Calculated properties

Crystal, Space group, System, Functional, Remark, Result, expt.
zirconium tin oxide (Zr2SnO2), I4/mmm, -, DFT-r2SCAN, -, shear modulus of elasticity 42 GPa; Young's modulus E 113 GPa, -
Sr2NiPt3Ge4, P-4m2, -, DFT-r2SCAN, -, unscreened Drude plasma energy 4.60 eV; lowest bare plasma energy over all polarisations 2.84 eV; first (lowest) plasmon energy 13.45 eV; quasi-static Q_LSPR (−ε_1/ε_2) at 633 nm 0.74; solar absorptance of an opaque sample 36 %; visible light transmittance of a 10 nm film 38 %, -
P6222 TaGe2(0001) on Fm-3m CdF2(111), -, -, r2SCAN+rVV10, this method failed a lab check: work of separation, work per unit area to separate the interface into two free surfaces 1.14 J m⁻², -
CrCo2GaC, P4/mmm, -, r2SCAN+SOC, -, spin-only saturation magnetization μ₀M_s 0.79 T, -
V2MgO2F8, C2/m, -, DFT-HSE06, -, calculated electronic band gap 5.4 eV, -
scandium silver germanide (Sc2AgGe2), P4/mbm, -, DFT-r2SCAN, "metallic, and in good metals electrons carry most of the heat", K/G 1.66; longitudinal sound velocity 5.36 km/s; transverse sound velocity 3.09 km/s; Debye velocity 3.44 km/s; Θ_D 385 K; amorphous limit of the lattice thermal conductivity 0.91 W/m·K, -
Ca2Ir5Si4, Fmmm, -, DFT-r2SCAN, -, interband ε_2 at 3 eV 9.7; interband ε_2 at 5 eV 6.8, -
Sc2IrGa, P4/mmm, -, DFT-r2SCAN, elastically unstable, C11 113 GPa; C12 152 GPa; C13 101 GPa; C33 139 GPa; C44 82.5 GPa; C66 76.4 GPa, -
barium magnesium telluride (BaMg3Te4), P63/mmc, -, GLLB-SC, -, CBM effective mass 0.38 m₀, -
copper zinc aluminum telluride (CuZn2AlTe4), I-42m, electrons in the conduction band, r2SCAN+SOC, -, maximum PF/τ at 300 K with a Seebeck coefficient of at least 100 μV/K in magnitude 5.0 ×10¹⁰ W/(m K² s); maximum PF/τ at 600 K with a Seebeck coefficient of at least 100 μV/K in magnitude 55 ×10¹⁰ W/(m K² s), -
SiN2, Pa-3, -, r2SCAN+rVV10, -, ρ 4.27 g/cm3; energy above the lowest-energy combination of other phases 328 meV atom⁻¹; cohesion energy 5.52 eV atom⁻¹, -
WNiPt14, P4/mmm, -, DFT-r2SCAN, -, DOS at the Fermi level 1.09 per eV per atom, -
mercury thallium sulfide (HgTl4S2), P-1, "(1 0 0) slab, 15.5 Å thick", DFT-r2SCAN, -, γ_surf 0.2 J m⁻², -
strontium gallium oxide (SrGa4O7), C2/c, -0.75% axial strain in the [010] direction, CHGNet 0.3.0 (machine-learned potential), -, cell volume per atom 15 Å^3/atom, unstrained SrGa4O7 (C2/c): volume 14.11 Å³/atom (diffraction)
VIr2Pt, P4/mmm, -, DFT-r2SCAN, -, unscreened Drude plasma energy 6.00 eV; solar absorptance of an opaque sample 33 %; visible light transmittance of a 10 nm film 7 %; bandwidth of hyperbolic dispersion 0.00 eV; average interband ε₂ between 800 and 2500 nm 42, -
strontium lanthanum manganese oxide (SrLaMnO4), Cmcm, -, r2SCAN+U, -, worst-axis resistivity scaling figure of merit ρ_0 × λ 474 ×10⁻¹⁶ Ω m²; transport spin polarization 100 %, -
molybdenum nitride (MoN), P63/mmc, "(10-10) biaxial strain, ε = -2.4%", optB88-vdW, -, D(E) averaged from about 0.2 eV below to about 0.2 eV above E_F 0.379 states/eV per atom, -
YMoN3, P21/m, "(010) surface, 3.6 Å film", HISS, -, surface electron affinity 2.3 eV, -
manganese rhodium oxide (MnRh2O6), P42/mnm, -, r2SCAN+U, -, C11 284 GPa; C12 247 GPa; C13 174 GPa; C33 497 GPa; C44 124 GPa; C66 231 GPa, -
rubidium cobalt hydride (Rb2CoH5), P4/mmm, -, DFT-r2SCAN, -, heat of formation -0.2 eV atom⁻¹, -
intermetallic Ta4Ir5Al, Pmmm, -, DFT-r2SCAN, -, bulk modulus 285 GPa, -
BiCa2Ba2SbO, I4mm, -, r2SCAN+rVV10, -, E_above_hull 1 meV atom⁻¹; cohesion energy 4.30 eV atom⁻¹; ρ 5.46 g/cm3; formation energy with SOC -1.856 eV atom⁻¹, -
Ca2RhRuO6, P21/c, -, DFT-r2SCAN, -, m(Rh) 0.21 Bohr magnetons; m(Ru) 1.44 Bohr magnetons, -
amorphous C51Si40N9 at 2.881 g/cm³, -, -, r2SCAN+rVV10, a learned potential made the glass; this method failed its lab check; its conductivities tend to be low, κ_AF(100 K) 0.522 W/m·K; κ_AF(150 K) 0.848 W/m·K; κ_AF(200 K) 1.08 W/m·K; κ_AF(250 K) 1.25 W/m·K; κ_AF(400 K) 1.51 W/m·K; κ_AF(500 K) 1.58 W/m·K, -